Fm-3m Ag(100) on Fm-3m Rb2SnCl6(111), fit 4
functional: r²SCAN+rVV10
remark: this method failed a lab check: work of separation
ideal work of separation (W_sep): 0.587 J/m2

brownmillerite-type In2Sr2O5, +1.6% (100) biaxial strain, out-of-plane dimension fixed
functional: DFT-PBEsol
remark: doubtful
orientationally averaged effective hole mass (harmonic average): 0.773 m_0

rhombohedral germanium monoselenide
functional: DD-r²SCANH with spin-orbit coupling
calculated VBM–CBM gap: 0.56 eV
experiment: GeSe (Pnma): band gap 1.08 eV (indirect)

HfCuKS3 [Cmcm, orthorhombic]
functional: DFT-HSE06
calculated VBM–CBM gap: 1.64 eV
experiment: optical gap 1.7 eV (roughly, at an unstated temperature, by diffuse reflectance, on a powder)

Al2FeGe [P4_2/mnm, tetragonal]
functional: DFT-r2SCAN
total magnetic moment per atom: 0.25 Bohr magnetons per atom

CaSn2As2 [R-3m]
functional: r²SCAN+rVV10
G: 35.7 GPa
tensile modulus: 86.4 GPa
Poisson's ratio (μ): 0.21
volumetric mass density: 5.47 g/cm³
K: 48.2 GPa
universal anisotropy index (5G_V/GR + KV/KR − 6): 1.3

Al2GaZn [P4/mmm, tetragonal]
functional: DFT-r2SCAN
principal component of the electric field gradient at the zinc site: -1.21 ×10²¹ V/m²
ηQ(Zn): 0.00
unsigned quadrupole coupling constant (QCC) of Zn: 3.57 MHz
position of the highest-frequency peak in the zinc NQR spectrum: 1.07 MHz
principal component of the electric field gradient at the gallium site: -2.38 ×10²¹ V/m²
ηQ(Ga): 0.00

Na2Zn(SeO4)2·2H2O [P-1]
functional: DFT-r2SCAN
K/G: 1.99
P-wave velocity VP: 4.81 km s⁻¹
sound velocity vT (shear mode): 2.63 km s⁻¹
Debye velocity: 2.94 km s⁻¹
θ_Debye: 396 K
amorphous limit of the lattice thermal conductivity: 1.2 W/mK

uranium diarsenide (UAs2) [Pnma, orthorhombic]
functional: DFT-r2SCAN
total magnetic moment per atom: 0.68 Bohr magnetons per atom

H4OF2 [P2_1/c, monoclinic]
functional: r²SCAN+rVV10 shifted to the HSE06 gap
refractive index in the long-wavelength limit: 1.37
electronic contribution to the dielectric constant: 1.89
refractive index at 589 nm: 1.38
long-wavelength Δn: 0.042
birefringence value (Δn) at λ = 589 nm: 0.043
νd: 130

OsY3 [Pnma, orthorhombic], Os-189 Mossbauer data
functional: DFT-r2SCAN
Os IS (vs. 189Ir source): -2.23 mm/s

nickel tantalate (NiTa2O6) [P-42_1m, tetragonal]
functional: rMGGAC
total magnetic moment per atom: 0.22 Bohr magnetons per atom

Bi15Po2O16Cl15 [Cm, monoclinic]
functional: HSE06+D3
formation energy per atom: -1.27 eV/atom

ilmenite-type zinc tin trioxide, sheared by +1.5% between the [11-20] and [0001] axes
functional: DFT (LDA)
calculated VBM–CBM gap: 1.46 eV
experiment: unstrained ZnSnO3 (R-3): optical gap 3.7 eV (at an unstated temperature, by optical absorption)

potassium pentachlorooxomolybdate(V) (K2MoOCl5) [I4mm, tetragonal]
functional: r²SCAN+U+rVV10 shifted to the HSE06 gap
index of refraction at 589 nm for light polarized perpendicular to the c-axis: 1.92
refractive index along the c axis at 589 nm: 1.98

largely disordered Al3Ir/a-Al2O3 interface, with 2 interfacial O atoms per nm²
functional: DFT-r2SCAN
remark: a learned potential made the glass; this method failed its lab check
effective work function: 3.650 eV